First-principles data

Compound, Symmetry, Case, lab value, Functional, Calculated band gap [eV]
Y2SiB3, "Fmmm, #69", -, -, r2SCAN meta-GGA, 0.00
2H-CuAlO2, P63/mmc, -, -, PBE0, 4.28
Zn2PN3, Cmc21, -2% uniaxial strain along [100], "unstrained Zn2PN3 (Cmc21): band gap 4.2 eV (powder, N K-edge X-ray emission and absorption spectroscopy)", DD-RSH-CAM, 4.93
ordered CoSb0.25As0.75, "Pm, #6", -, -, HSE06 hybrid DFT, 0.00